## orthorhombic YMn2GeC (100) in No. 63
DFT (r2SCAN) results
work function: 3.91 eV

## rock-salt cadmium sulphide in No. 225, +1.5% axial strain in the [001] direction
PBEsol+D3(BJ) results
remark: without LO-TO splitting
highest optical phonon frequency at Γ: 174 cm^-1
measured: CdS (F-43m): highest zone-centre phonon = 246 cm⁻¹ (film, 4.1 nm, 100 K, in situ resonant Raman)

## amorphous Hf62Al38 oxynitride with 40% N
r2SCAN+rVV10 results
remark: a learned potential made the glass
mass density ρm: 7.811 g/cc
Young's modulus: 158.908 GPa
mean number of nearest neighbours around a cation: 5.300
bond length (mean): 2.039 angstrom
energy of formation: -2.698 eV atom⁻¹

## trigonal Nb3SeI6Br in No. 156
r2SCAN+rVV10 results
formation energy from the elements: -0.78 eV atom⁻¹

## cubic Y4Ge3 in No. 220
DFT (r2SCAN) results
elastic modulus c11: 153 GPa
elastic modulus c12: 30.6 GPa
elastic modulus c44: 38.2 GPa

## MgMn2O4 in Imma
r2SCAN+U results
mean atomic volume: 10.6 Å³/atom
measured: MgMn2O4 (I41/amd): volume = 10.88 Å³/atom (diffraction)

## trigonal Sr3Fe2IrO9 in No. 164
hybrid DFT (HSE06) results
largest absolute integrated magnetization in any Fe atomic sphere: 3.87 μB
largest absolute integrated magnetization in any Ir atomic sphere: 1.28 μB
largest absolute integrated magnetization in any O atomic sphere: 0.23 μB

## rhombohedral BaMo6Te8 in No. 148
r2SCAN+rVV10 results
first-neighbor distance r(Mo–Te): 2.69 angstrom
first-neighbor distance r(Ba–Te): 3.26 angstrom

## cubic Ca3AsCl3 in No. 221, point defect La_Ca, in the growth environment that most promotes this defect
r2SCAN+rVV10 with HSE06 band edges results
remark: further charges may be stable
formation energy for EF in the middle of the band gap: 0.32 eV

## hexagonal YGaO3 (11-20) in No. 185, terminated by O over Ga3O5
DFT (r2SCAN) results
O surface-atom displacement along the outward normal, referenced to the slab center: 0.02 angstrom

## Sb-doped NiSi(100)/Si(111) interface (Sb on Si site), 1.3×10¹⁴ atoms/cm²
hybrid DFT (HSE06) results
remark: an idealized interface; the same calculation in r2SCAN failed its lab check
change in the conduction-band Schottky barrier with dopant segregation (doped − undoped): -0.02 eV

## tetragonal Ag2RhIn in No. 123
DFT (r2SCAN) results
silver 4d occupation number per atom: 9.8
silver 4d band centre (filled states only, Fermi level at zero): -5.04 eV
rhodium 4d occupation number per atom: 8.6
rhodium 4d band centre (filled states only, Fermi level at zero): -1.84 eV
indium 5s occupation number per atom: 1.3
indium 5s band centre (filled states only, Fermi level at zero): -6.22 eV

## ZnAl2Se3S in P1, electrons
HSE06 + SOC results
Seebeck coefficient at 600 K and a carrier concentration of 1e+18 cm⁻³: -412 uV/K
Seebeck coefficient at 600 K and a carrier concentration of 1e+19 cm⁻³: -224 uV/K
Seebeck coefficient at 600 K and a carrier concentration of 1e+20 cm⁻³: -106 uV/K

## Zr2Pd9Ge in P4/mmm
DFT (r2SCAN) results
average net Bader charge per Zr atom: 1.82 e
average net Bader charge per Pd atom: -0.45 e
average net Bader charge per Ge atom: 0.43 e

## monoclinic hafnia, Mg_Hf-Y_Hf pair
DFT (r2SCAN) results
remark: the host may rearrange around Mg_Hf–Y_Hf(+1)
E(+1/0) - E_VBM: -0.01 eV

## trigonal HfZrCN in No. 156, point defect W_Hf (next to 6 C), substituted fraction x = 1/8
r2SCAN+SOC results
electronic density of states near the Fermi level (within about 0.4 eV): 0.271 states/eV per atom

## powellite (calcium molybdate), (110) plane strained biaxially by -0.5%
DFT (r2SCAN) results
remark: without LO-TO splitting
highest optical phonon frequency at Γ: 896 cm^-1
measured: unstrained CaMoO4 (I41/a): highest zone-centre phonon = 877 cm⁻¹ (Raman spectroscopy)

## ScRuIrGa in Pmmm
DFT (r2SCAN) results
scandium 3d occupation number per atom: 1.9
scandium 3d band centre (filled states only, Fermi level at zero): -2.66 eV
ruthenium 4d occupation number per atom: 7.5
ruthenium 4d band centre (filled states only, Fermi level at zero): -1.83 eV
iridium 5d occupation number per atom: 8.1
iridium 5d band centre (filled states only, Fermi level at zero): -2.78 eV

## orthorhombic Pd5In3 in No. 55
DFT (r2SCAN) results
plasma frequency: 4.11 eV
root-mean-square Fermi velocity: 5.10 ×10⁵ m/s
electrical resistivity times electron MFP: 16.3 ×10⁻¹⁶ Ω m²
plasma frequency along the direction where it is lowest: 3.97 eV
max. plasma freq.: 4.32 eV
product of resistivity and electron mean free path along the most favourable axis: 14.5 ×10⁻¹⁶ Ω m²

## orthorhombic InAlPAs in No. 25, (010) plane strained biaxially by -3.6%
MACE-MPA-0+D3(BJ) (machine-learned potential) results
strain energy Es: 28.94 meV atom⁻¹
direction-averaged in-plane stress σip (positive for tension): -5.336 GPa

## eta2-AlCu, point defect Sn_Cu (site 3 of 3), substituted fraction x = 1/15
PET-MAD-S 1.6 (machine-learned potential) results
energy of substitution: 2.50 eV

## tetragonal Ag5Zn4Al in No. 123
DFT (r2SCAN) results
remark: metallic, and in good metals electrons carry most of the heat
B/G: 4.28
vl: 4.03 km s⁻¹
transverse speed of sound: 1.70 km s⁻¹
average speed of sound: 1.92 km s⁻¹
Debye temperature θD: 229 K
κph,min: 0.66 W/mK

## Au3Ta/amorphous ZrO2
DFT (r2SCAN) results
remark: a learned potential made the glass; this method failed a lab check: effective work function on HfO₂
effective work function: 4.45 eV

## tetragonal CuCd2GaSe4 in No. 121
r2SCAN+rVV10 results
elastic modulus c11: 76.4 GPa
elastic modulus c12: 52.3 GPa
elastic modulus c13: 54.3 GPa
elastic modulus c33: 82.9 GPa
elastic modulus c44: 27.1 GPa
elastic modulus c66: 30.7 GPa

## orthorhombic RuIr3O8 in No. 71
DFT (r2SCAN) results
formation energy from the elements: -1.02 eV atom⁻¹

## orthorhombic Mn2CuGe2 in No. 51
DFT (r2SCAN) results
bulk modulus B0: 96 GPa

## orthorhombic Sc3Rh2Ge3 in No. 63
DFT (r2SCAN) results
DOS at the Fermi level: 0.46 per eV per atom

## orthorhombic Hf3CoN in No. 63
DFT (r2SCAN) results
remark: metallic, and in good metals electrons carry most of the heat
B/G: 1.68
vl: 4.97 km s⁻¹
transverse speed of sound: 2.86 km s⁻¹
average speed of sound: 3.18 km s⁻¹
Debye temperature θD: 380 K
κph,min: 0.96 W/mK

## Rb3Sm2TbTe6 in C2/m
r2SCAN+rVV10 results
density-of-states mass of conduction electrons: 1.3 m0
300 K effective density of conduction-band states NC: 3.8e+19 cm⁻³
splitting between the lowest and second-lowest conduction bands: 0.22 eV
effective mass of a hole (m*h): 0.53 m0
mh* (DOS): 1.0 m0
effective DOS Nv (T = 300 K): 2.7e+19 cm⁻³

## triclinic Co5(P2O7)4 in No. 2
r2SCAN+U results
average QTAIM atomic volume of Co: 8.8 Å3
average QTAIM atomic volume of P: 2.8 Å3
average QTAIM atomic volume of O: 15.5 Å3

## cubic NbSBr in No. 216
DFT (r2SCAN) results
magnetic polarization J: 0.084 T

## tetragonal Nd2BiO2 in No. 139
DFT (r2SCAN) results
D(EF) with spin-orbit interaction: 0.16 per eV per atom